Ru2CrSi (space group P4/mmm) | r²SCAN | formation enthalpy -0.42 eV/atom
ZnBe₂Zr₂ (space group Cmmm) | r²SCAN | formation enthalpy -0.26 eV/atom
Hg5Tl7 (space group C2/m) | r2SCAN+rVV10 | formation enthalpy -0.01 eV/atom
C₁₀H₁₆CuIN₄Se₂ (space group C2/c) | r2SCAN+rVV10 | formation enthalpy -0.08 eV/atom
Li₂NaCsSe₂ (space group P4mm) | PBEsol | formation enthalpy -1.16 eV/atom
high-pressure clinoenstatite (MgSiO3) (space group C2/c) | r²SCAN | formation enthalpy -3.06 eV/atom [observed: MgSiO3 (enstatite, Pbca): formation enthalpy -3.2038 eV/atom (298.15 K)]
Co₂MgO₃ (space group P3̄m1) | r2SCAN+U | formation enthalpy -1.83 eV/atom
IrScTe (space group F4̄3m) | r²SCAN | formation enthalpy -1.02 eV/atom
SiI₄ (space group Pa3̄) | r2SCAN, corrected for spin-orbit coupling | formation enthalpy -0.42 eV/atom [observed: formation enthalpy -189.53 kJ/mol (298.15 K, solution calorimetry)]
Pt₃Ir₂Rh₄ (space group C2/m) | r²SCAN | formation enthalpy 0.00 eV/atom
Mg₂Si₂As₃P (space group C2) | r²SCAN | formation enthalpy -0.45 eV/atom
CdP₂ (space group Pna2₁) | PBEsol | formation enthalpy -0.11 eV/atom
Pt9Zn2Ga (space group P4/mmm) | r²SCAN | formation enthalpy -0.39 eV/atom
MgInBi (space group Pnma) | r2SCAN+rVV10 | formation enthalpy -0.12 eV/atom
C₁₀H₄As₂S₂ (space group P2₁/c) | rVV10 | formation enthalpy 0.29 eV/atom
RhInSrO₄ (space group P2/c) | r²SCAN | formation enthalpy -1.88 eV/atom
CaAl₀.₂₅Lu₁.₇₅O₄ (space group Pnma), statistically disordered mixed crystal | r²SCAN | formation enthalpy -3.57 eV/atom
SnPdTe₄ (space group C2/m) | vdW-DF2 | formation enthalpy -0.13 eV/atom
Fe₅ZrB₂ (space group Immm) | r²SCAN | formation enthalpy -0.29 eV/atom
TiZrSbP (space group P6₃mc) | r²SCAN | formation enthalpy -1.14 eV/atom
UBi₂Cs₃Te₆ (space group C2/m) | r2SCAN+rVV10 | formation enthalpy -0.91 eV/atom
BiTa₇P (space group Pmmn) | r2SCAN+rVV10 | formation enthalpy -0.23 eV/atom
Sr2Pb2GdCu3O8 (space group P4/mmm) | r2SCAN+U | formation enthalpy -1.96 eV/atom
Sr4RuO6 (space group R-3c) | r²SCAN | formation enthalpy -2.58 eV/atom
Zn₂.₃₃₃Ni₀.₆₆₇V₂O₈ (space group Cmce), statistically disordered mixed crystal | r2SCAN+U | formation enthalpy -2.04 eV/atom
Cu3AgGa5 (space group I-4m2) | r²SCAN | formation enthalpy -0.03 eV/atom
Al2Se3 (space group Imm2) | r²SCAN | formation enthalpy -1.00 eV/atom [observed: Al2Se3 (phase not stated): formation enthalpy -542.7 kJ/mol (298 K)]
Pd₃Sr (space group R3̄m) | r²SCAN | formation enthalpy -0.54 eV/atom
Ag2GeSiTe4 (space group Aem2) | MACE-MPA-0 (machine-learned potential) | formation enthalpy -0.04 eV/atom
CrB-type PtHf | revPBE+D3 | formation enthalpy -1.06 eV/atom [observed: formation enthalpy -226 kJ/mol (experimental value quoted from Gachon et al.)]
MoSc₆O₁₂ (space group R3̄) | r2SCANh | formation enthalpy -3.52 eV/atom
Mo₅Nb₂Ta (space group I4/mmm) | LDA | formation enthalpy -0.13 eV/atom